First-principles data

tetragonal AgHg2GaTe4 in I-42m / HSE06 hybrid DFT / volume: 33.1 Å³ per atom
hexagonal LaCu2Sn in P63/mmc / r2SCAN meta-GGA / volume: 20.8 Å³ per atom
orthorhombic indium sulfide (In2S3) in Imm2, uniaxial strain ε = +2% along [100] / DFT (PBEsol) / volume: 25.8 Å³ per atom [measured: unstrained In2S3 (R-3c): volume 21.83 Å³/atom (diffraction)]
rhombohedral SrCdAsI in R-3m / PET-OMat-S+D3(BJ) (machine-learned potential) / volume: 31.9 Å³ per atom
CsRhSe2 in R-3m / DFT (PBEsol) / volume: 24.5 Å³ per atom
orthorhombic Li2CdGeSe2Te2 in Fmm2 / PBEsol+D3 / volume: 26.3 Å³ per atom
cubic Cr3Fe in Pm-3n / r2SCAN meta-GGA / volume: 12.1 Å³ per atom
CsTlNi2Mo3O12 in P213 / r2SCAN+U / volume: 16.3 Å³ per atom